First-principles data

With HSE06, we obtain for PrSmS3 (Pnma, no. 62) (remark: 4f levels left out) a theoretical band gap of 1.50 eV.

With HSE06, we obtain for AgTaS3 (Cmcm) a theoretical band gap of 0.39 eV.

With HSE06, we obtain for KScTeSe (R3m, no. 160) a theoretical band gap of 1.63 eV.

Calculations on NaLuO2 (P63/mmc, no. 194) (+2% strain applied along the [1-100] axis) with HSE06 yield a theoretical band gap of 5.15 eV.

Calculations on AgAuSb4 (P21/c) with r2SCAN+rVV10 yield a theoretical band gap of 0.00 eV.

Calculations on NiRuPt2 (Pmmm, no. 47) with r²SCAN yield a theoretical band gap of 0.00 eV.

With HSE06, we obtain for La2MgRhO6 (P21/c) a theoretical band gap of 1.50 eV.

In the lab, BaF2 (Fm-3m) shows a band gap of 10.5 eV. Calculations on BaF2 (P4/nmm, no. 129) with DD-r2SCANH+SOC yield a theoretical band gap of 11.25 eV.